{"compound": "monoclinic NaPuO(AsO4)", "space_group": "C2/c, #15", "method": "r²SCAN+U", "cell volume per atom [A^3/atom]": 15.3}
{"compound": "trigonal CoCuAl", "space_group": "P3m1, #156", "method": "PET-OMat-S (machine-learned potential)", "cell volume per atom [A^3/atom]": 12.7}
{"compound": "tetragonal Hf2ZrRh", "space_group": "P4/mmm, #123", "system": "+0.8% [110] uniaxial strain", "method": "r2SCAN meta-GGA", "cell volume per atom [A^3/atom]": 19.8}
{"compound": "Ni2B", "space_group": "P63/mmc", "method": "rMS-RPBEl", "cell volume per atom [A^3/atom]": 9.1, "observed": "Ni2B (I4/mcm): volume 8.82 Å³/atom (diffraction)"}
{"compound": "trigonal GeSi2", "space_group": "P-3m1, #164", "method": "Tersoff (force field)", "cell volume per atom [A^3/atom]": 20.9}
{"compound": "CdSnSeTe", "space_group": "R-3m", "method": "PET-OMat-S (machine-learned potential)", "cell volume per atom [A^3/atom]": 28.3}
{"compound": "K4PuO5", "space_group": "P-1", "method": "r²SCAN+U", "cell volume per atom [A^3/atom]": 17.7}
{"compound": "tetragonal SrZnSb2", "space_group": "I4/mmm, #139", "method": "r2SCAN meta-GGA", "cell volume per atom [A^3/atom]": 28.0, "observed": "SrZnSb2 (Pnma): volume 28.08 Å³/atom (diffraction)"}
{"compound": "monoclinic Pd7Ag4", "space_group": "C2/m, #12", "method": "SevenNet-l3i5 (machine-learned potential)", "cell volume per atom [A^3/atom]": 16.2}
{"compound": "zinc-blende GaN", "space_group": "F-43m", "system": "-0.8% uniaxial strain along [110]", "method": "CAM-B3LYP", "cell volume per atom [A^3/atom]": 11.4, "observed": "unstrained GaN (P63mc): volume 11.52 Å³/atom (diffraction)"}
{"compound": "hexagonal V4MoS8", "space_group": "P6_3/mmc, #194", "method": "r2SCAN meta-GGA", "cell volume per atom [A^3/atom]": 16.6}
{"compound": "G-phase Cr6Ni16Si7", "method": "r2SCAN meta-GGA", "cell volume per atom [A^3/atom]": 11.6}
{"compound": "hexagonal Mn3Ge", "method": "DFT (PBEsol)", "cell volume per atom [A^3/atom]": 11.5}
{"compound": "CuAlSiSe4", "space_group": "I-4", "method": "HSE06 hybrid DFT", "cell volume per atom [A^3/atom]": 22.9}
{"compound": "TiSi2-type RuAl2", "system": "(100) biaxial strain, ε = +1%", "method": "DFT (PBEsol)", "cell volume per atom [A^3/atom]": 13.9}
{"compound": "monoclinic Ca8Ir2Zn", "space_group": "Cm, #8", "method": "r2SCAN meta-GGA", "cell volume per atom [A^3/atom]": 29.9}
{"compound": "SnGeSe2", "space_group": "R3m", "method": "HSE06 hybrid DFT", "cell volume per atom [A^3/atom]": 25.6}
{"compound": "MgCdZnHgS4", "space_group": "I-4", "method": "DFT (PBEsol)", "cell volume per atom [A^3/atom]": 22.8}
{"compound": "HfRuCuSi2", "space_group": "I-4m2", "method": "DFT (PBEsol)", "cell volume per atom [A^3/atom]": 14.4}
{"compound": "orthorhombic NiIrSn2", "space_group": "Pmma, #51", "method": "r2SCAN meta-GGA", "cell volume per atom [A^3/atom]": 18.4}
{"compound": "monoclinic CuZnP2O7", "space_group": "C2/c, #15", "method": "r2SCAN meta-GGA", "cell volume per atom [A^3/atom]": 10.8}
{"compound": "V", "space_group": "Im-3m", "method": "PET-OMAD-S (machine-learned potential)", "cell volume per atom [A^3/atom]": 12.9, "observed": "volume 13.82 Å³/atom (diffraction)"}
{"compound": "tetragonal indium monoxide", "space_group": "I4/mmm, #139", "method": "WC", "cell volume per atom [A^3/atom]": 18.1}
{"compound": "triclinic Mn2SiO5", "space_group": "P-1, #2", "method": "r²SCAN+U", "cell volume per atom [A^3/atom]": 10.3}